Compound	Space group	System	experiment	Theory	Result
Al3GaInN5	Imm2	-	-	r2SCAN meta-GGA	lowest optical phonon at the zone centre (negative if imaginary) 109.4 cm⁻¹; mean linear thermal expansion coefficient at 300 K 2.984 10⁻⁶/K; mean Grüneisen parameter at 300 K 0.728; heat capacity at constant pressure at 300 K 164.9 J/(mol K); entropy at 298.15 K 141.5 J/(mol K)
L12 ZrPt<sub>3</sub>	-	-	-	DFT (PBEsol)	lowest optical phonon at the zone centre (negative if imaginary) 118.1 cm⁻¹; mean linear thermal expansion coefficient at 300 K 7.831 10⁻⁶/K; mean Grüneisen parameter at 300 K 2.365; heat capacity at constant pressure at 300 K 97.92 J/(mol K); entropy at 298.15 K 148.36 J/(mol K)
VAl	#11	-	-	PET-OMAD-S (machine-learned potential)	lowest optical phonon at the zone centre (negative if imaginary) 173.1 cm⁻¹; mean linear thermal expansion coefficient at 300 K 9.295 10⁻⁶/K; mean Grüneisen parameter at 300 K 1.519; heat capacity at constant pressure at 300 K 43.98 J/(mol K); entropy at 298.15 K 44.08 J/(mol K)
SbTeSe	C2/m	-	-	DFT (PBEsol)	lowest optical phonon at the zone centre (negative if imaginary) 44.24 cm⁻¹; mean linear thermal expansion coefficient at 300 K 4.508 10⁻⁶/K; mean Grüneisen parameter at 300 K 0.181; heat capacity at constant pressure at 300 K 73.17 J/(mol K); entropy at 298.15 K 140.07 J/(mol K)
α-MgSO<sub>4</sub>	-	external pressure of 2.5 GPa	MgSO4 (Cmcm) at ambient pressure: linear thermal expansion coefficient 12.5 10⁻⁶/K (300 K, neutron powder diffraction); MgSO4 (orthorhombic) at ambient pressure: standard entropy 91.6 J/(mol K) (298 K); MgSO4 (phase not stated) at ambient pressure: heat capacity 96.5 J/(mol K) (298 K)	r2SCAN meta-GGA	lowest optical phonon at the zone centre (negative if imaginary) 162.2 cm⁻¹; mean linear thermal expansion coefficient at 300 K 10.05 10⁻⁶/K; mean Grüneisen parameter at 300 K 1.065; heat capacity at constant pressure at 300 K 94.02 J/(mol K); entropy at 298.15 K 82.26 J/(mol K)
LaNiBN	P4/nmm	-	-	DFT (PBEsol)	lowest optical phonon at the zone centre (negative if imaginary) 120.1 cm⁻¹; mean linear thermal expansion coefficient at 300 K 8.693 10⁻⁶/K; mean Grüneisen parameter at 300 K 1.634; heat capacity at constant pressure at 300 K 82.00 J/(mol K); entropy at 298.15 K 89.72 J/(mol K)
KCuTe	#194	-	-	PET-OMAD-S (machine-learned potential)	lowest optical phonon at the zone centre (negative if imaginary) 39.34 cm⁻¹; mean linear thermal expansion coefficient at 300 K 24.90 10⁻⁶/K; thermal expansion coefficient across the c axis at 300 K 11.52 10⁻⁶/K; thermal expansion coefficient along the c axis at 300 K 51.66 10⁻⁶/K; mean Grüneisen parameter at 300 K 1.361; heat capacity at constant pressure at 300 K 75.03 J/(mol K)
ZrAl<sub>2</sub>Si	#139	-	-	PET-OMAD-S (machine-learned potential)	lowest optical phonon at the zone centre (negative if imaginary) 124.7 cm⁻¹; mean linear thermal expansion coefficient at 300 K 9.968 10⁻⁶/K; thermal expansion coefficient across the c axis at 300 K 5.288 10⁻⁶/K; thermal expansion coefficient along the c axis at 300 K 19.33 10⁻⁶/K; mean Grüneisen parameter at 300 K 1.414; heat capacity at constant pressure at 300 K 90.76 J/(mol K)
Ba<sub>2</sub>HfPdO<sub>6</sub>	#225	-	-	DFT (PBEsol)	lowest optical phonon at the zone centre (negative if imaginary) 119.7 cm⁻¹; mean linear thermal expansion coefficient at 300 K 8.042 10⁻⁶/K; mean Grüneisen parameter at 300 K 1.631; heat capacity at constant pressure at 300 K 205.7 J/(mol K); entropy at 298.15 K 231.7 J/(mol K); birefringence (extraordinary less ordinary index) 0.000
BaMg2As2	I4/mmm	-	-	DFT (PBEsol)	lowest optical phonon at the zone centre (negative if imaginary) 57.23 cm⁻¹; mean linear thermal expansion coefficient at 300 K 17.43 10⁻⁶/K; thermal expansion coefficient across the c axis at 300 K 15.82 10⁻⁶/K; thermal expansion coefficient along the c axis at 300 K 20.63 10⁻⁶/K; mean Grüneisen parameter at 300 K 1.488; heat capacity at constant pressure at 300 K 119.70 J/(mol K)
HgInAsSe	#160	-	-	DFT (PBEsol)	lowest optical phonon at the zone centre (negative if imaginary) 27.70 cm⁻¹; mean linear thermal expansion coefficient at 300 K 5.504 10⁻⁶/K; mean Grüneisen parameter at 300 K 0.626; heat capacity at constant pressure at 300 K 96.40 J/(mol K); entropy at 298.15 K 176.84 J/(mol K)
MgYPt<sub>2</sub>	#225	-	-	r2SCAN meta-GGA	lowest optical phonon at the zone centre (negative if imaginary) 68.09 cm⁻¹; mean linear thermal expansion coefficient at 300 K 14.80 10⁻⁶/K; mean Grüneisen parameter at 300 K 2.452; heat capacity at constant pressure at 300 K 100.20 J/(mol K); entropy at 298.15 K 174.68 J/(mol K)
Sc<sub>2</sub>Se<sub>2</sub>Te	#71	-	-	r2SCAN meta-GGA	lowest optical phonon at the zone centre (negative if imaginary) 52.98 cm⁻¹; mean linear thermal expansion coefficient at 300 K 11.04 10⁻⁶/K; mean Grüneisen parameter at 300 K 1.025; heat capacity at constant pressure at 300 K 119.70 J/(mol K); entropy at 298.15 K 184.60 J/(mol K)
Ga2AlP2N	Cm	-	-	PET-OMAD-S (machine-learned potential)	lowest optical phonon at the zone centre (negative if imaginary) 111.0 cm⁻¹; mean linear thermal expansion coefficient at 300 K 4.349 10⁻⁶/K; mean Grüneisen parameter at 300 K 0.649; heat capacity at constant pressure at 300 K 122.94 J/(mol K); entropy at 298.15 K 134.76 J/(mol K)
Ni2Si3	P63/mmc	-	-	DFT (PBEsol)	lowest optical phonon at the zone centre (negative if imaginary) 101.8 cm⁻¹; mean linear thermal expansion coefficient at 300 K 9.072 10⁻⁶/K; mean Grüneisen parameter at 300 K 1.660; heat capacity at constant pressure at 300 K 110.20 J/(mol K); entropy at 298.15 K 115.80 J/(mol K)
GeSi<sub>3</sub>	#10	-	-	DFT (PBEsol)	lowest optical phonon at the zone centre (negative if imaginary) 81.03 cm⁻¹; mean linear thermal expansion coefficient at 300 K 3.559 10⁻⁶/K; mean Grüneisen parameter at 300 K 0.560; heat capacity at constant pressure at 300 K 83.32 J/(mol K); entropy at 298.15 K 89.12 J/(mol K)
RhNi	P4/mmm	-	-	DFT (PBEsol)	lowest optical phonon at the zone centre (negative if imaginary) 211.4 cm⁻¹; mean linear thermal expansion coefficient at 300 K 9.219 10⁻⁶/K; thermal expansion coefficient across the c axis at 300 K 8.977 10⁻⁶/K; thermal expansion coefficient along the c axis at 300 K 9.702 10⁻⁶/K; mean Grüneisen parameter at 300 K 2.151; heat capacity at constant pressure at 300 K 49.60 J/(mol K)
TiSi3O8	C2/m	-	-	PET-OMAD-S (machine-learned potential)	lowest optical phonon at the zone centre (negative if imaginary) 150.6 cm⁻¹; mean linear thermal expansion coefficient at 300 K 4.784 10⁻⁶/K; mean Grüneisen parameter at 300 K 1.231; heat capacity at constant pressure at 300 K 187.6 J/(mol K); entropy at 298.15 K 125.0 J/(mol K)
CdB<sub>2</sub>GeO<sub>6</sub>	#148	-	-	DFT (PBEsol)	lowest optical phonon at the zone centre (negative if imaginary) 140.9 cm⁻¹; mean electronic relative permittivity 3.697; mean linear thermal expansion coefficient at 300 K 6.320 10⁻⁶/K; mean Grüneisen parameter at 300 K 1.050; heat capacity at constant pressure at 300 K 158.0 J/(mol K); entropy at 298.15 K 146.0 J/(mol K)
SrO	#194	initially wurtzite	SrO (Fm-3m): heat capacity 45 J/(mol K) (298.15 K, evaluated compilation); SrO (cubic, Fm-3m): linear thermal expansion coefficient 13.5 10⁻⁶/K (293 to 923 K), linear thermal expansion coefficient 13.53 10⁻⁶/K (298 to 1273 K); SrO (rock salt, Fm-3m): linear thermal expansion coefficient 14.2 10⁻⁶/K, Grüneisen parameter 1.694 (298 K, thermodynamic, from expansion, bulk modulus and heat capacity)	DFT-LDA	lowest optical phonon at the zone centre (negative if imaginary) 125.3 cm⁻¹; mean linear thermal expansion coefficient at 300 K 8.569 10⁻⁶/K; thermal expansion coefficient across the c axis at 300 K 6.932 10⁻⁶/K; thermal expansion coefficient along the c axis at 300 K 11.84 10⁻⁶/K; mean Grüneisen parameter at 300 K 1.139; heat capacity at constant pressure at 300 K 44.30 J/(mol K)
Nb3Sb	Pm-3n	-	Nb0.75Sb0.25 (alloy, Pm-3n): heat capacity 24.45 J/(mol K) (300 K, heat-pulse calorimetry)	r2SCAN meta-GGA	lowest optical phonon at the zone centre (negative if imaginary) 111.9 cm⁻¹; mean linear thermal expansion coefficient at 300 K 6.844 10⁻⁶/K; mean Grüneisen parameter at 300 K 1.732; heat capacity at constant pressure at 300 K 96.48 J/(mol K); entropy at 298.15 K 126.88 J/(mol K)
Al<sub>2</sub>CO	#122	-	-	PET-OMAD-S (machine-learned potential)	lowest optical phonon at the zone centre (negative if imaginary) 250.6 cm⁻¹; mean linear thermal expansion coefficient at 300 K 4.868 10⁻⁶/K; mean Grüneisen parameter at 300 K 0.920; heat capacity at constant pressure at 300 K 67.56 J/(mol K); entropy at 298.15 K 53.00 J/(mol K)
SnPtS<sub>4</sub>	#10	-	-	DFT (PBEsol)	lowest optical phonon at the zone centre (negative if imaginary) 52.05 cm⁻¹; mean linear thermal expansion coefficient at 300 K 8.166 10⁻⁶/K; mean Grüneisen parameter at 300 K 1.171; heat capacity at constant pressure at 300 K 137.94 J/(mol K); entropy at 298.15 K 185.58 J/(mol K)
trigonal BaSi<sub>2</sub>	-	external pressure of 1 GPa	BaSi2 (Pnma) at ambient pressure: linear thermal expansion coefficient 8.4 10⁻⁶/K (300 to 1373 K), linear thermal expansion coefficient 8.2 10⁻⁶/K (293 to 923 K)	r2SCAN meta-GGA	lowest optical phonon at the zone centre (negative if imaginary) 142.6 cm⁻¹; mean linear thermal expansion coefficient at 300 K 9.556 10⁻⁶/K; thermal expansion coefficient across the c axis at 300 K 9.251 10⁻⁶/K; thermal expansion coefficient along the c axis at 300 K 10.17 10⁻⁶/K; mean Grüneisen parameter at 300 K 1.111; heat capacity at constant pressure at 300 K 69.21 J/(mol K)
VMo	#227	-	-	PET-OMAD-S (machine-learned potential)	lowest optical phonon at the zone centre (negative if imaginary) 227.5 cm⁻¹; mean linear thermal expansion coefficient at 300 K 6.118 10⁻⁶/K; mean Grüneisen parameter at 300 K 1.472; heat capacity at constant pressure at 300 K 46.00 J/(mol K); entropy at 298.15 K 53.48 J/(mol K)
HfPdSi	#189	-	-	DFT (PBEsol)	lowest optical phonon at the zone centre (negative if imaginary) 94.77 cm⁻¹; mean linear thermal expansion coefficient at 300 K 8.743 10⁻⁶/K; mean Grüneisen parameter at 300 K 1.982; heat capacity at constant pressure at 300 K 70.32 J/(mol K); entropy at 298.15 K 94.86 J/(mol K)
HfSnO<sub>4</sub>	#31	-	-	r2SCAN meta-GGA	lowest optical phonon at the zone centre (negative if imaginary) 89.62 cm⁻¹; mean linear thermal expansion coefficient at 300 K 8.587 10⁻⁶/K; mean Grüneisen parameter at 300 K 1.738; heat capacity at constant pressure at 300 K 113.40 J/(mol K); entropy at 298.15 K 109.80 J/(mol K)
RuB	#194	-	-	r2SCAN meta-GGA	lowest optical phonon at the zone centre (negative if imaginary) 148.6 cm⁻¹; mean linear thermal expansion coefficient at 300 K 5.863 10⁻⁶/K; thermal expansion coefficient across the c axis at 300 K 6.209 10⁻⁶/K; thermal expansion coefficient along the c axis at 300 K 5.170 10⁻⁶/K; mean Grüneisen parameter at 300 K 1.787; heat capacity at constant pressure at 300 K 38.72 J/(mol K)
CaLaAgCu	F-43m	-	-	PET-OMAD-S (machine-learned potential)	lowest optical phonon at the zone centre (negative if imaginary) 70.78 cm⁻¹; mean linear thermal expansion coefficient at 300 K 15.82 10⁻⁶/K; mean Grüneisen parameter at 300 K 1.420; heat capacity at constant pressure at 300 K 99.60 J/(mol K); entropy at 298.15 K 183.96 J/(mol K)
Ba2AuSb	Fm-3m	-	-	DFT (PBEsol)	lowest optical phonon at the zone centre (negative if imaginary) 39.12 cm⁻¹; mean linear thermal expansion coefficient at 300 K 18.94 10⁻⁶/K; mean Grüneisen parameter at 300 K 1.702; heat capacity at constant pressure at 300 K 101.60 J/(mol K); entropy at 298.15 K 223.00 J/(mol K)
Ta<sub>3</sub>AlB<sub>8</sub>	#191	-	-	DFT (PBEsol)	lowest optical phonon at the zone centre (negative if imaginary) 80.75 cm⁻¹; mean linear thermal expansion coefficient at 300 K 7.408 10⁻⁶/K; mean Grüneisen parameter at 300 K 1.912; heat capacity at constant pressure at 300 K 198.6 J/(mol K); entropy at 298.15 K 187.8 J/(mol K)
SnGeSi2O8	Immm	-	-	r2SCAN meta-GGA	lowest optical phonon at the zone centre (negative if imaginary) 150.0 cm⁻¹; mean linear thermal expansion coefficient at 300 K 4.627 10⁻⁶/K; mean Grüneisen parameter at 300 K 1.262; heat capacity at constant pressure at 300 K 193.8 J/(mol K); entropy at 298.15 K 143.4 J/(mol K)